Calculated properties

In the lab, unstrained SiO2 (P42/mnm) shows an optical gap of 8.75 eV (single crystal, 290 K, optical absorption threshold). Within DFT (PBEsol), stishovite (SiO2) in P42/mnm ([110] axis strained uniaxially by +1%) is found to have a theoretical band gap E_g of 5.28 eV.